Computed values

| compound | space group | system | method | remark | ΔEf [eV atom⁻¹] | expt. |
|---|---|---|---|---|---|---|
| MgAg2SnS4 | I-42m | - | PBEsol | - | -0.54 | - |
| trigonal cobalt germanide (Co2Ge3) | P-3m1 | spin-unpolarized | r2SCAN | - | 0.06 | - |
| orthorhombic copper gold chromium oxide (CuAuCrO5) | Cmmm | - | r²SCAN+U | - | -0.92 | - |
| hexagonal Cu-Ag compound Cu2Ag | P63/mmc | - | PET-OMAD-S (machine-learned potential) | - | 0.19 | - |
| trigonal ruthenium beryllium oxide (Ru2BeO) | P3m1 | - | r2SCAN | - | -1.33 | - |
| CePdAs | P63/mmc | - | r2SCAN | - | -1.33 | - |
| orthorhombic Co-Al compound Co3Al | Cmcm | - | r2SCAN | - | -0.23 | - |
| Td-WTe2 | - | - | PBEsol | - | -0.11 | formation enthalpy = -38 kJ/mol (single crystal, 298.15 K, fluorine combustion calorimetry) |
| rhombohedral Mg2YAsO6 | R3 | 23% unlike-species pairs, R3 ordering | MACE-MPA-0 (machine-learned potential) | - | -2.53 | - |
| hexagonal Sm-Cd-Ga compound SmCdGa | P-62m | - | r2SCAN | - | -0.62 | - |
| rhombohedral rubidium iridium sulfide (RbIrS2) | R3m | - | PBEsol | - | -0.73 | - |
| fluorite ZrO2 | - | - | r2SCAN | - | -3.69 | ZrO2 (monoclinic, P21/c): formation enthalpy = -1100.6 kJ/mol (298 K) |
| Sc6In2ON | P4/mmm | - | r2SCAN | - | -1.47 | - |
| tetragonal Sc-Zr-Ag compound Sc2ZrAg3 | P4/mmm | - | vdW-DF-C09 | doubtful: it includes the strain energy of another functional's geometry | -0.20 | - |
| tetragonal La-Sc compound LaSc4 | I4/m | - | r2SCAN | - | 0.12 | - |
| tetragonal lithium copper gallium germanide (Li4Cu2GaGe) | P-4m2 | - | r2SCAN | - | -0.29 | - |
| BaCrCl4 | C2/m | - | r²SCAN+U+rVV10 | - | -2.09 | - |
| tetragonal strontium scandium indium germanide (SrSc2InGe) | I4mm | - | WC | doubtful: it includes the strain energy of another functional's geometry | -0.49 | - |
| tetragonal lanthanum zirconium platinum germanide (La2ZrPt3Ge4) | P-4m2 | - | r2SCAN | - | -1.03 | - |
| wurtz-stannite AgCd2GaS4 | - | - | PBE | - | -0.58 | - |
| tetragonal sodium magnesium tin selenide (Na2MgSnSe4) | I-4 | - | MS1 | doubtful: it includes the strain energy of another functional's geometry | -0.98 | - |
| monoclinic Pd-Ag compound Pd5Ag6 | C2/m | - | r2SCAN | - | 0.01 | - |
| rhombohedral B3AlPSb3 | R3m | - | PBEsol | - | 0.36 | - |
| B33 HfPt | Cmcm | - | r²SCAN+rVV10 | - | -1.21 | formation enthalpy = -226 kJ/mol (experimental value quoted from Gachon et al.) |
| orthorhombic AsF3 | Pna21 | - | r²SCAN+rVV10 | - | -2.30 | - |
| Cs2CeCl6 | P-3m1 | - | r²SCAN+rVV10 | - | -2.43 | Cs2CeCl6 (phase not stated): formation enthalpy = -1974.1 kJ/mol (298 K) |
| Ag3Sb | Pmmn | - | r2SCAN | - | 0.04 | formation enthalpy = 1.13 kJ/mol (powder, EMF of galvanic cells) |
| trigonal SiBi4Te7 | P-3m1 | - | LDA | doubtful: it includes the strain energy of another functional's geometry | -0.12 | - |
| cubic Mg-Ni-Zn compound MgNi2Zn | Fm-3m | - | r2SCAN | - | -0.17 | - |
| monoclinic yttrium gallium iodide (YGaI4) | C2/m | - | LDA | - | -1.47 | - |
| tetragonal aluminum zirconium molybdenum sulfide (AlZrMoS5) | I-4m2 | - | r²SCAN+rVV10 | - | -1.34 | - |
| tetragonal calcium iron scandium oxide (CaFeScO4) | P4/nmm | - | r²SCAN+U | - | -2.70 | - |